formula	space group	case	method	remark	result	measured
PrMgNi4H4	Pmn21	-	r2SCAN	-	elastic tensor component C11 201 GPa; elastic tensor component C12 73.9 GPa; elastic tensor component C13 83.1 GPa; elastic tensor component C22 173 GPa; elastic tensor component C23 97.8 GPa; elastic tensor component C33 172 GPa	-
CdTcO4I	C2/m	-	r2SCAN	-	electric field gradient V_zz at I -36.7 ×10²¹ V/m²; EFG asymmetry parameter η at the I site 0.36; abs(C_Q) for I 611 MHz; I NQR frequency ν_NQR (highest line) 179 MHz	-
HfRhPtIn	I-4m2	-	r2SCAN	-	real relative permittivity (n² − k²) at 633 nm 12; imaginary part of the dielectric constant at a wavelength of 633 nm 24	-
RbNaGeF6	P312, no. 149	-	r2SCAN	-	calculated bandgap energy 7.1 eV	-
BiGaAsO6	P-31c, no. 163	-	r2SCAN	-	nearest-neighbour As–O distance 1.83 Å; nearest-neighbour Ga–O distance 1.96 Å; nearest-neighbour Bi–O distance 2.28 Å	-
La7Al	Fm-3m, no. 225	-	r2SCAN	-	real relative permittivity (n² − k²) at 633 nm -19; imaginary part of the dielectric constant at a wavelength of 633 nm 27	-
rhombohedral BaTiO3	R3m	-	r2SCAN	-	dimensionless Fröhlich coupling strength for electrons 2.84; electron-polaron binding energy E_b 242 meV; Fröhlich α (holes) 3.23; polaron binding energy E_p (holes) 276 meV	-
MnNi2Cu	P4/mmm, no. 123	-	r2SCAN	-	nearest-neighbour Mn–Ni distance 2.51 Å; nearest-neighbour Ni–Cu distance 2.51 Å	-
Cs2SrSnO3	P2_1/m, no. 11	-	r2SCAN	-	magnetic moment per atom 0.0 μB per atom	-
Cs2(O2)Cl	C2/m, no. 12	-	r²SCAN+rVV10	-	magnetic moment per atom 0.2 μB per atom	-
Cd3HgS2Te2	P3m1, no. 156	+2% uniaxial deformation along [0001]	PBEsol	-	strain energy per atom 2.172 meV/atom; uniaxial stress σ (positive in tension) 1.206 GPa	-
Ag2AuBi	Cmcm, no. 63	-	r2SCAN	-	ω_p 5.51 eV; root-mean-square Fermi velocity 9.40 ×10⁵ m/s; λ × ρ_0 16.1 ×10⁻¹⁶ Ω m²; ω_p,min 5.46 eV; maximum plasma energy ħω_p 5.55 eV; ρλ product along the best axis 15.1 ×10⁻¹⁶ Ω m²	-
stannite Cu2HgGeS4	I-42m	-0.5% biaxial strain in the (110) plane	PBEsol	-	atomic volume 19 A^3/atom	unstrained Cu2HgGeS4 (I-42m): volume = 19.84 Å³/atom (diffraction)
NaCuPd2F8	C2/m, no. 12	-	r²SCAN+U	-	ΔH_f -1.8 eV/atom	-
Cs	Fm-3m	(111) surface, ending in Cs over Cs	r2SCAN	-	specific surface energy 0.1 J/m^2	-
HfSnS3	Pnma, no. 62	holes	HSE06 + SOC	-	900 K Seebeck coefficient when doped to 1e+18 carriers per cubic centimeter 634 μV/K; 900 K Seebeck coefficient when doped to 1e+19 carriers per cubic centimeter 436 μV/K; 900 K Seebeck coefficient when doped to 1e+20 carriers per cubic centimeter 243 μV/K; 900 K Seebeck coefficient when doped to 1e+21 carriers per cubic centimeter 77 μV/K	-
AgBiS2 (silver bismuth sulfide)	R-3m, no. 166	sulfur antisite on the bismuth site (SBi), at the defect's most favorable μ limit	r²SCAN with HSE06 band edges	further charges may be stable	defect formation energy at mid-gap 1.07 eV	-
InAlO2	Cm, no. 8	-	evGW0@r²SCAN	-	calculated bandgap energy 1.5 eV	-
Ca2NpTcN5	Cmc21	-	r2SCAN	-	energy above the convex hull 22 meV/atom; E_coh 5.32 eV/atom; density ρ 6.56 g/cc; SOC-corrected formation energy -1.040 eV/atom	-
CuAl3Se	R-3m, no. 166	spin-orbit: if heavy	r2SCAN	-	ρ_ph(300 K) along the best-conducting direction (r2SCAN, SOC-corrected where applicable) 48.70 micro-ohm cm; ratio of worst-direction to best-direction resistivity in r2SCAN, after any SOC correction 21.61; ρ_ph(77 K) from Ziman's formula (r2SCAN, with any SOC correction) 12.39 micro-ohm cm; phonon-limited TCR at 300 K (r2SCAN, including any SOC correction) 0.363 % per K; τ_Drude (300 K, r2SCAN, SOC-corrected where applicable) 12.8 fs; plasma frequency (r2SCAN, with any SOC correction) 2.31 eV	-
V2C (divanadium carbide)	P-3m1, no. 164	-	r2SCAN	-	one-dimensional r.m.s. amplitude of vibration of vanadium atoms at 0 K 0.036 Å; one-dimensional r.m.s. amplitude of vibration of carbon atoms at 0 K 0.049 Å	-
BaCa6Mg2	P4/mmm, no. 123	-	r2SCAN	-	Ba 5p orbital occupancy per atom 6.0; band center ε_5p − E_F of occupied Ba states -14.54 eV	-
ZrV3O9	Cc	-	r²SCAN+U	-	Zr 4d orbital occupancy per atom 1.7; DOS-weighted average of E − E_VBM over occupied Zr 4d states -5.22 eV; V 3d orbital occupancy per atom 2.9; DOS-weighted average of E − E_VBM over occupied V 3d states -5.18 eV; O 2p orbital occupancy per atom 4.8; DOS-weighted average of E − E_VBM over occupied O 2p states -4.34 eV	-
CuInTeS	Cc, no. 9	-	HSE06	-	calculated bandgap energy 1.1 eV	-